{"formula": "Rb₂Pd₂NpSe₄", "sg": "C2/m", "xc": "r2SCAN+rVV10", "energy above hull [meV/atom]": 70, "cohesive energy [eV/atom]": 4.05, "states at Fermi level [per eV per atom]": 0.41, "unenhanced Sommerfeld coefficient [mJ/(mol K²)]": 8.73, "density [g/cm³]": 6.47, "formation energy with spin-orbit coupling [eV/atom]": -1.125}
{"formula": "Co2TiSn", "sg": "P63/mmc", "xc": "DFT (r2SCAN)", "energy above hull [meV/atom]": 128, "cohesive energy [eV/atom]": 4.60, "states at Fermi level [per eV per atom]": 0.20, "unenhanced Sommerfeld coefficient [mJ/(mol K²)]": 1.92, "density [g/cm³]": 8.16, "formation energy with spin-orbit coupling [eV/atom]": -0.245, "measured": "Co2TiSn (AlCu2Mn type, Fm-3m): density 8.49 g/cm³ (X-ray density); Co2TiSn (Fm-3m): formation enthalpy -154 kJ/mol, or -0.398 eV/atom (powder, 298 K, high-temperature direct synthesis calorimetry)"}